* LaRhCuGe2 in I-4m2: DFT (r2SCAN) (remark: metallic, and in good metals electrons carry most of the heat) B/G 2.71, vl 4.56 km s⁻¹, transverse sound velocity 2.27 km s⁻¹, average speed of sound 2.55 km s⁻¹, Debye temperature θD 286 K, κph,min 0.72 W m⁻¹ K⁻¹
* monoclinic Ga2Ru2La2C in #12: DFT (r2SCAN) mean Bader effective charge QB of La 1.56 e, mean Bader effective charge QB of Ru -0.61 e, mean Bader effective charge QB of Ga -0.40 e, mean Bader effective charge QB of C -1.10 e
* cubic Au3Ba4Ge20 in #223: r2SCAN+D4 atomic volume 23.3 Å3/atom; vs measured: volume 23.32 Å³/atom (diffraction)
* tetragonal tin carbide in #136, uniaxial strain ∥ [001]: +1%, transverse dimensions constant: r2SCAN+D3(BJ)-ATM strain energy 1.500 meV/atom, uniaxial stress (tension positive) 2.848 GPa
* amorphous C53N14O7Si26 (density 2.955 g/cm³): r2SCAN+rVV10 (remark: a learned potential made the glass) modulus of elasticity in tension 269 GPa, average CN 3.43, average bond length 1.655 Å, ΔE_form -0.163 eV atom⁻¹, mean normal stress (positive in compression) 8.7 GPa
* tetragonal IrTiBa in #129: DFT (r2SCAN) lightness in the CIE L*a*b* color space 70, CIE 1976 a* coordinate 3, CIELAB yellow-blue coordinate b* 4, CIE 1976 a,b chroma 4
* P63/mmc WS2(0001) on Pnma CaSc2O4(100): r2SCAN+rVV10 work of interfacial separation 0.425 J/m2, shortest interfacial contact distance 3.04 Å, interfacial dipole shift 0.279 eV
* monoclinic Ga3AsSe3 in #8: r2SCAN+rVV10 and r2SCAN dimensionless Fröhlich coupling strength for electrons 0.313, Eb (electron polaron) 7.8 meV, electron polaron effective mass 0.13 m_e, hole–LO-phonon Fröhlich coupling αh 0.856, polaron binding energy for holes 22 meV, effective mass of the hole polaron 0.94 m_e
* Y8Te4Se3S in R-3m: r2SCAN+rVV10 density of electronic states at εF 0.32 per eV per atom
* hexagonal AgCaSb in #186: r2SCAN and r2SCAN+rVV10 high-frequency dielectric constant 13.7, ionic dielectric constant 6.16, refractive index (RI) 3.70, refractive index anisotropy (Δn) 0.022, reflectivity below the band gap 0.330, clamped-ion polarisability 14.2 Å³ per formula unit
* tetragonal Sc2IO6 in #136: DFT (r2SCAN) imaginary part of the dielectric constant due to interband transitions at 3 eV 3.3, imaginary part of the dielectric constant due to interband transitions at 5 eV 1.4
* cubic Zn23Tm6 in #225: DFT (r2SCAN) Zn–Zn nearest-neighbor distance 2.54 Å, Tm–Zn nearest-neighbor distance 3.04 Å